HSE06, with r2SCAN's spin-orbit correction gives MgGaAlSnAs₄ (Pc, no. 7) a computed cell absorber Eg of 1.32 eV.

DFT-r2SCAN predicts that SrAg₂As₂ (I4/mmm, no. 139) has a G-modulus of 15.6 GPa, a Young's modulus of 43.3 GPa, a Poisson's coefficient ν of 0.39, a density ρ of 6.77 g/cc, a modulus of hydrostatic compression of 66.2 GPa and a universal anisotropy of 2.1.

In the lab, Bi2WO6 (Pca21) shows a volume of 13.53 Å³/atom (296 K, diffraction). DFT-r2SCAN gives BWO (Aea2, no. 41) a volume of 13.9 Å³ per atom.

DD-r2SCANH with spin-orbit coupling gives ordered Mg₀.₅Cd₀.₅SnP₂ (I4̄, no. 82) a computed VBM–CBM gap of 1.82 eV.

DFT-HSE06 gives Ca₂HfSnO₆ (C2/m, no. 12) (lattice fixed to that of Sr₂HfSnO₆) a computed minimum direct band gap of 5.419 eV.

DFT-r2SCAN gives VFe₂Pd₈ (C2/m, no. 12) a V 3d PDOS at EF (states/eV/V atom) of 1.56, a Fe 3d PDOS at EF (states/eV/Fe atom) of 0.70 and a Pd 4d PDOS at EF (states/eV/Pd atom) of 0.32.

DFT-r2SCAN gives CaCu₈Zn₄ (I4/mmm, no. 139) a volume of 13.7 Å³ per atom.

DFT-r2SCAN predicts that YBiCu₂O₂Se₂ (P4mm, no. 99) (remark: without LO-TO splitting) has a maximum zone-center phonon frequency (no LO-TO splitting) of 478 cm-1.

DFT-r2SCAN gives a neutral missing strontium atom in cubic SRO (Pm3̄m, no. 221) (μ_Sr at the Sr-rich limit) (remark: Another defect let the crystal relax to a form that is 22 meV per atom lower, so the crystal is unstable at 0 K, and these numbers are for the undistorted form) an unrelaxed E_form of 6.69 eV.

DFT-r2SCAN gives Sc₂CoGa (Fm3̄m, no. 225) a formation energy from the elements of -0.51 eV atom⁻¹.

r2SCAN+rVV10 gives Eu₃Bi₂S₄F₄(103) (I4/mmm, no. 139) (terminated by S (out of SF) over Bi, F (out of SF) and Eu) a directionally averaged tensile surface stress of 1.2 N/m.

DFT-r2SCAN gives Ti₂TaAl (P4/mmm, no. 123) a density ρ of 7.452 g/cc, an average nearest-neighbor distance of 2.797 Å, a unit cell dimension a of 3.293 Å, a lattice constant c of 6.240 Å and a mean bond length between the Ta site and its 14 nearest neighbours of 2.981 Å.

DFT-r2SCAN gives Tl₂TiO₃ (Pnma, no. 62) a square root of the a-axis mean-square displacement of O at 298 K of 0.128 Å, an rms displacement of O along the b axis at 298 K of 0.121 Å and an rms thermal displacement of O atoms parallel to c at 298 K of 0.152 Å.

HSE06+D3 gives CaZnAsI (R3̄m, no. 166) a unit cell dimension a of 4.223 Å, a lattice constant c of 43.16 Å, a density ρ of 4.592 g/cc and an average nearest-neighbor distance of 2.802 Å.

r2SCAN+rVV10 gives Mg2Ga2Te5 (P-3m1) an effective hole mass parallel to the ab plane of 0.82 m0.

DFT-r2SCAN predicts that Th₆TcPb₂ (P6̄2m, no. 189) has a bare plasma frequency ωpl of 2.92 eV, a square root of the mean-square Fermi velocity of 3.19 ×10⁵ m/s, an electrical resistivity times electron MFP of 19.7 ×10⁻¹⁶ Ω m², an ωp,min of 2.35 eV, an ωp,max of 3.80 eV and a product of bulk resistivity and mean free path (ρ0λ) along the optimal axis of 12.2 ×10⁻¹⁶ Ω m².

DFT-r2SCAN predicts that zinc blende Sn₀.₅Ge₀.₅ has an rms vibrational amplitude of tin along a single axis at T = 0 K of 0.039 Å and an rms vibrational amplitude of germanium along a single axis at T = 0 K of 0.043 Å.

r2SCAN+rVV10 gives Ba₂Bi₄Sb (I4/mmm, no. 139) an optical dielectric constant (real part, 633 nm) of -13 and an imaginary permittivity ε″ at 633 nm of 7.1.

DFT-r2SCAN gives Y₃Au₅ (P6̄2m, no. 189) an Y 4d PDOS at EF (states/eV/Y atom) of 0.77 and an Au 5d PDOS at EF (states/eV/Au atom) of 0.056.

band alignment in G0W0 (on r2SCAN's bands) predicts that K₃Ca₂SbO₆(101̄) (C2/m, no. 12) has a G0W0 ionization potential of the most stable surface of 5.82 eV and a surface EA (G0W0) of 0.36 eV.

DFT-r2SCAN predicts that Zr₁₀GeSb₆ (P3̄1m, no. 162) has an ε2 at 0.5 eV excluding the intraband (Drude) term of 69, an ε2 at 0.75 eV excluding the intraband (Drude) term of 42, an ε2 at 1 eV excluding the intraband (Drude) term of 37, an ε2 at 1.25 eV excluding the intraband (Drude) term of 33, an ε2 at 1.5 eV excluding the intraband (Drude) term of 26 and an ε2 at 2 eV excluding the intraband (Drude) term of 18.

DFT-r2SCAN predicts that La₂Ni₄InSi₃ (P4̄m2, no. 115) has an average partial charge on lanthanum by Bader partitioning of 1.53 e, an average partial charge on nickel by Bader partitioning of -0.58 e, an average partial charge on indium by Bader partitioning of 0.15 e and an average partial charge on silicon by Bader partitioning of -0.29 e.

DFT-r2SCAN gives CaRh₂Zn₄ (P4₂/mnm, no. 136) a shortest Rh–Zn distance of 2.52 Å and a shortest Ca–Rh distance of 2.92 Å.

r2SCAN+rVV10 predicts that Cs3BiSc2Te6 (C2/m) has an occupation n_5p per Cs atom of 6.0, a centroid of the occupied Cs 5p PDOS (E_VBM = 0) of -8.80 eV, an occupation n_6s per Bi atom of 2.0, a centroid of the occupied Bi 6s PDOS (E_VBM = 0) of -10.37 eV, an occupation n_6p per Bi atom of 2.5 and an occupation n_3d per Sc atom of 1.6.

DFT-HSE06 gives CaRu2Ge2 (I4/mmm) a lowest optical phonon frequency at Γ (imaginary shown as negative) of 146.7 cm-1.

DFT-r2SCAN gives Ti2PtP2 (P63/mmc) an unscreened Drude ħω_p of 2.49 eV, a lowest plasmon frequency of 19.59 eV, an αs (opaque sample) of 46 %, a visible light transmittance of a 10 nm film of 26 %, a hyperbolic bandwidth of 0.00 eV and an average interband ε₂ between 800 and 2500 nm of 37.

DFT-HSE06 gives BaAg₂SbSi (I4mm, no. 107) (lattice fixed to that of BaAg₂GeSi) an average DOS within approximately ±0.2 eV of the Fermi level of 0.229 states/eV per atom.

LAK gives SrTiPd₂Al (I4̄m2, no. 119) (lattice fixed to that of SrScPd₂Al) an average DOS within approximately ±0.2 eV of the Fermi level of 1.183 states/eV per atom.

r2SCAN+rVV10 with HSE06 band edges predicts that 1L-In2Se3-tet/1L-SnSe (remark: this method failed a lab check: barrier for holes) has a VBM of SnSe relative to In₂Se₃-tet of 0.802 eV.

r2SCAN with HSE06 band edges gives S vacancy in HoCuS2 (Pnma) (site 4c at 0.3 0.25 0.26, in the growth that favours it most) (remark: further charges may be stable) a defect formation energy ΔHD,q (q = +2, EF = EV) of 0.77 eV, a defect formation energy ΔHD,q (q = +1, EF = EV) of 2.17 eV, a defect formation energy ΔHD,q (q = 0, EF = EV) of 3.29 eV, a defect formation energy ΔHD,q (q = -1, EF = EV) of 6.04 eV and a defect formation energy ΔHD,q (q = -2, EF = EV) of 9.02 eV.

DFT-HSE06 predicts that a random alloy of Sr0.35Ba0.65WO4 (I41/a) has a computed VBM–CBM gap of 6.25 eV.

DFT-r2SCAN predicts that BaZnB2O5 (C2) has a largest linear electro-optic coefficient of 2.89 pm/V, a maximum n³r of 14.4 pm/V and a maximum n³r/ε with ε along the applied field of 1.86 pm/V.